## Li3In2 (R-3m), sheared by +1.5% between the [1-100] and [0001] axes
DFT (PBEsol) results
N(E) within ~0.2 eV of E_F: 0.209 states/eV per atom
polarization-averaged intraband plasma energy: 5.492 eV
directionally averaged resistivity–mean free path product: 16.36 10⁻¹⁶ Ω m²
strain energy per atom: 0.266 meV atom⁻¹
shear component of the stress tensor: 0.301 GPa

## α-quartz silicon(IV) oxide (P3_221)
PW91 results
calculated lowest direct band-gap energy E_dir: 6.497 eV
expt.: SiO2 (P42/mnm): optical gap = 8.75 eV (single crystal, 290 K, optical absorption threshold)

## chalcopyrite copper aluminium disulphide
DFT (PBEsol) results
mean atomic volume: 18 Å³/atom
expt.: volume = 18.57 Å³/atom (diffraction)

## HgZnF3 (P-31m)
r2SCAN meta-GGA results
E_form: -2.1 eV atom⁻¹

## vanadium oxide dichloride (Imm2), u: 7.3, double counting: following, kelvin: 600
PBEsol+DMFT at 600 K with U = 7.3 eV, paramagnetic results
DMFT bandgap E_g in the PM phase: 0.7 eV
DMFT long-time local moment along one axis in the paramagnetic state, maximum over sites: 1.1 μB
highest DMFT-calculated instantaneous local moment along the quantization axis: 1.66 μB

## Zr3Ir3BeP2 (P-62m)
r2SCAN meta-GGA results
magnetization M: 0.0 μB per atom

## LaYLu2O6 (R32)
DFT (PBE) results
orientationally averaged effective hole mass (harmonic average): 0.845 m_0

## PbHSeBr (C2/m)
r²SCAN, averaged at 300 K results
⟨m_h*⟩: 0.94 m_0

## LiMg2MnO4 (Imma)
r²SCAN+U results
density: 4.03 g/cm³
density of states at the Fermi level: 0.06 per eV per atom

## GaBNP (P3m1), +3.6% biaxial strain in the (0001) plane, other dimensions held
DFT (PBEsol) results
average distance from each atom to its closest neighbor: 1.805 Å
d_min(B–first shell): 1.582 Å
longest B–neighbour distance in the first coordination sphere: 1.582 Å

## Ti5Pb3O (P6_3/mcm)
r2SCAN meta-GGA results
E_form: -0.7 eV atom⁻¹

## Ba3TaSe5 (P6_3/mcm)
r2SCAN meta-GGA results
E_form: -1.7 eV atom⁻¹

## TaCo3 (P6_3/mmc)
r2SCAN meta-GGA results
E_form: -0.1 eV atom⁻¹

## B1 caesium fluoride
DFT (PBEsol) results
unit-cell edge length a: 5.957 Å
density: 4.772 g/cm³
average distance from each atom to its closest neighbor: 2.979 Å
average distance from Cs to its 6 nearest neighbors: 2.979 Å
expt.: a = 6.01 Å (rock-salt, 298 K), density = 4.64 g/cm³ (single crystal)

## Ni2FeS4 (Fd-3m)
r2SCAN meta-GGA results
magnetization M: 0.3 μB per atom

## LiCuFe2S4 (Pc)
r2SCAN meta-GGA results
density: 3.42 g/cm³
cohesion energy: 4.07 eV atom⁻¹

## NaAgCl2(110) surface (P4/mmm), 8.3 Å thick layer
DFT-LDA results
surface EA: 4.2 eV

## BaCaSn2O6 (Pm)
rigid-ion Morse (force field) results
remark: doubtful
mean atomic volume: 14 Å³/atom

## LiCaAlN2 (P21/c)
r2SCAN meta-GGA results
mean atomic volume: 11 Å³/atom

## TiPN3 (Amm2)
r2SCAN meta-GGA results
magnetization M: 0.0 μB per atom

## BeCl2 (P-3m1), sheet, 1 layer
r²SCAN+D4 results
cleavage energy E_cl: 0.2 J/m2

## AuAg2Sn (P-6m2)
DFT (PBEsol) results
remark: doubtful
intrinsic resistivity at 300 K: 10 micro-ohm cm

## Sc4C3 (R-3m)
DFT (PBEsol) results
density: 3.270 g/cm³
average distance from each atom to its closest neighbor: 2.178 Å
unit-cell edge length a: 3.730 Å
length of lattice vector c: 27.29 Å
average Sc-site bond length (4 nearest neighbors): 2.285 Å

## LiZn4AsSe3 (P6_3mc)
HSE06+D3 results
calculated smallest valence-to-conduction band separation at the same k-point: 2.04 eV
density: 5.25 g/cm³
decomposition energy (negative if stable): 63 meV atom⁻¹